Calculated properties

r2SCAN predicts that MoO8V2 (C2/m, #12) has an average volume per atom of 12 A^3/atom. Measurements on MoO8V2 (Cmm2) find a volume of 13.18 Å³/atom (diffraction).
r2SCAN predicts that AlPd4Pt4 (I4/mmm, #139) has a perceptual lightness L* of 87, an a* value of 1, a CIE b* of 4 and a CIELAB chroma C* of 4.
r2SCAN gives O2PdRh (R-3m, #166) a Drude plasma energy of 3.4 eV, an rms Fermi velocity of 0.60 ×10⁶ m/s, an ω_log of 14 meV, a ħω̄_2 of 20 meV, a product λ⟨ω²⟩ of electron-phonon coupling strength and mean-square phonon energy of 49 meV² and a phonon energy at which the cumulative electron-phonon coupling λ(ω) reaches half its total of 12 meV.
PBEsol+DMFT at 600 K with a fixed double counting, paramagnetic predicts that CaN12NaNi2Ti8 (Pmma, #51) has a DMFT bandgap Eg in the PM phase of 0.0 eV, a DMFT mass renormalization of 2.87, a DMFT-calculated electronic heat capacity coefficient per f.u. of 110.2 mJ/(mol K²), a maximum DMFT instantaneous local moment √⟨m_z²⟩ of 1.36 μ_B and a maximum persistent local magnetic moment along one axis in the paramagnetic state (DMFT) of 0.56 μ_B.
r2SCAN+U predicts that MnNiO6Sc2 (R3, #146) has a compression modulus of 185 GPa.
r2SCAN predicts that Ba3CeO9Sn2 (P-3m1, #164) has a DOS effective mass md* of the conduction band of 40 m_0, a NC (300 K) of 6.4e+21 cm^-3, an energy of the next conduction band above the lowest one of 0.16 eV, a mh* of 3.1 m_0, a mdh* of 9.4 m_0 and a Nv at 300 K of 7.2e+20 cm^-3.
r2SCAN+rVV10 predicts that AuPSr2 (P2_1/m, #11) (absolute temperature 600 K) has a frequency at 50% cumulative lattice thermal conductivity of 30 cm^-1 and a frequency at 90% cumulative lattice thermal conductivity of 126 cm^-1.
r2SCAN predicts that NiPd3Y4 (Pmm2, #25) has a ρ × λ (worst axis) of 29.8 ×10⁻¹⁶ Ω m².
r2SCAN predicts that BaGe6Pd12 (R-3m, #166) has a principal EFG component Vzz at the Ba site of -4.15 ×10²¹ V/m², a (Vxx − Vyy)/Vzz at the Ba site of 0.00, an abs(CQ) for Ba of 23.7 MHz, a frequency of the uppermost Ba NQR line of 11.8 MHz, a principal EFG component Vzz at the Ge site of 4.97 ×10²¹ V/m² and a (Vxx − Vyy)/Vzz at the Ge site of 0.70.
r2SCAN+rVV10 gives Ba2S5Sb2 (Ima2, #46) an electron band mass of 0.43 m_0.
r2SCAN+SOC predicts that electrons in Cu2InAlTe4 (I-42m) (remark: The undoped crystal's own electrons and holes change the coefficient by 10 μV/K or more up to 10¹⁸ per cm³ at 600 K and up to 10¹⁹ at 900 K, and the second set's often at heavier doping and lower temperature too. Those values hang on the gap, and on giving electrons and holes the same relaxation time. r2SCAN usually makes a gap too narrow. HSE06 gives these bands a gap of 1.00 eV) has a Seebeck coefficient at 600 K and a carrier concentration of 1e+18 cm⁻³ of -444 μV/K, a Seebeck coefficient at 600 K and a carrier concentration of 1e+19 cm⁻³ of -279 μV/K, a Seebeck coefficient at 600 K and a carrier concentration of 1e+20 cm⁻³ of -119 μV/K and a Seebeck coefficient at 600 K and a carrier concentration of 1e+21 cm⁻³ of -51 μV/K.
DD-RSH-CAM predicts that a Ti-on-Nb substitution (Ti_Nb) in baddeleyite-type NNbO has an acceptor level (0/−) above Ev of 0.56 eV and an acceptor level (0/−) below Ec of 2.26 eV.